ScHfPSe (space group R3m)
functional: r²SCAN
elastic constant (C11): 177 GPa
elastic constant (C12): 59.4 GPa
elastic constant (C13): 72.5 GPa
elastic constant (C33): 198 GPa
elastic constant (C44): 67.7 GPa
elastic constant (C14): -16.0 GPa

NiZrS2 (space group No. 62)
functional: r²SCAN
elastic constant (C44): 43.9 GPa
elastic constant (C55): 71.6 GPa
elastic constant (C66): 52.5 GPa

NaCuZrTe3 (space group Pnma)
functional: r2SCAN+rVV10
electron density of states mass: 1.4 m_e
effective density of conduction states at 300 K: 4.3e+19 per cm³
distance to the next conduction band: 0.00 eV
hole mass: 0.52 m_e
hole density of states mass: 1.6 m_e
effective density of valence states at 300 K: 5e+19 per cm³

SrPt3H4 (space group No. 223)
functional: a learned potential, on a structure that the potential relaxed and DFT didn't
volume by a learned potential, on a structure that it relaxed and DFT didn't: 10.49 Å³ per atom
formation energy by a learned potential, on a structure that it relaxed and DFT didn't: -0.095 eV per atom
energy above rivals by a learned potential, on a structure that it relaxed and DFT didn't: 320 meV per atom

CsPuGeSe3 (space group No. 11)
functional: r2SCAN+rVV10 shifted to the HSE06 gap
refractive index at long wavelengths: 2.56
electronic permittivity: 6.57
refractive index at 589 nm: 2.87
birefringence at long wavelengths: 0.509
birefringence at 589 nm: 0.727
onset of direct absorption at 1 per μm: 1.49 eV

α-ThSi2-type LaSi2 (space group I41/amd)
functional: r²SCAN
colour CIELAB (L*): 77
colour CIELAB (a*): 1
colour CIELAB (b*): 6
colour CIELAB (C*): 6

hexagonal lanthanum phosphate, at 600 K
functional: r²SCAN
median free path (heat carriers): 12 nm
median speed (heat carriers): 2.8 km/s
median lifetime (heat carriers): 3.9 ps

C4H16N2O10 (space group No. 2)
functional: r2SCAN+rVV10
volume: 7.8 Å³/atom
experiment: volume 8.25 Å³/atom (150 K, diffraction)

VF4 (space group P21/c)
functional: r2SCAN+U+rVV10
energy of formation: -2.98 eV/atom
experiment: formation enthalpy -1343 kJ/mol (298 K)

BaAgAl6 (space group No. 123)
functional: r²SCAN
states at the Fermi level per eV per atom of its element (Ba 5d): 0.34
states at the Fermi level per eV per atom of its element (Ag 4d): 0.059
states at the Fermi level per eV per atom of its element (Al 3p): 0.23

Ag5BiO4 (space group No. 14)
functional: r²SCAN
bulk modulus: 60 GPa

Pt5Au3 (space group No. 47)
functional: r²SCAN
plasma frequency: 5.78 eV
rms Fermi velocity: 4.56 ×10⁵ m/s
resistivity times mean free path: 8.14 ×10⁻¹⁶ Ω m²
lowest plasma frequency: 5.05 eV
highest plasma frequency: 6.51 eV
resistivity times mean free path along best axis: 6.60 ×10⁻¹⁶ Ω m²